When Mg2SnSiAs4 [I-4, tetragonal] is calculated with r2SCAN+rVV10, the dν/dP of the highest-wavenumber mode is 7.7 cm-1/GPa, the Grüneisen parameter γi of the highest-wavenumber mode is 1.22, the min. Grüneisen γ (modes ≥ 50 cm-1) is -1.9 and the volumetric elastic modulus is 61 GPa. Measurements on Ag2CdGeS4 (Pna21) find a band gap of 2.32 eV (UV/vis/NIR diffuse reflectance). We ran HSE06 on Ag2CdGeS4 [Pmn2_1, orthorhombic] and found that its calculated band gap is 1.76 eV. When KAgTe [P6_3/mmc, hexagonal] is calculated with r2SCAN+rVV10, the energy above the ground-state hull is 0.0 meV per atom, the cohesive energy is 2.94 eV per atom, the crystal density is 4.95 g/cc and the formation energy with SOC is -0.736 eV per atom. In experiments on Al on GaSb, the Schottky barrier for electrons is 0.6 eV (300 K, n-type, highest reported value). When GaSb (111)B (F-43m) contacted by Al (111) (Fm-3m), fit 4 is calculated with r2SCAN+rVV10 with HSE06 band edges (remark: this method failed a lab check: a barrier's change between two metals on one substrate), the Schottky barrier to the conduction band is 0.714 eV and the Schottky barrier to the valence band is -0.0992 eV. We ran r2SCAN with HSE06 band edges on a H_i center in Ag4SiO4 [P4_2/n, tetragonal] (in equilibrium with the host's decomposition products) and found that its defect formation energy E^f for a mid-gap Fermi level is 1.14 eV. When CaY2BeO5 [P2_1/c, monoclinic] is calculated with r²SCAN, the net magnetic moment μ is 0.00 μB per atom. When a H_i center in chalcopyrite CuBS2 (at the defect's most favorable μ limit) is calculated with r2SCAN with HSE06 band edges, the E_f(q = +1, EF = E_VBM) is 1.22 eV and the E_f(q = -1, EF = E_VBM) is 3.51 eV. When In2Al2As3P [R3m, rhombohedral] is calculated with PET-MAD-S 1.6 (machine-learned potential), the E_f is -0.48 eV per atom.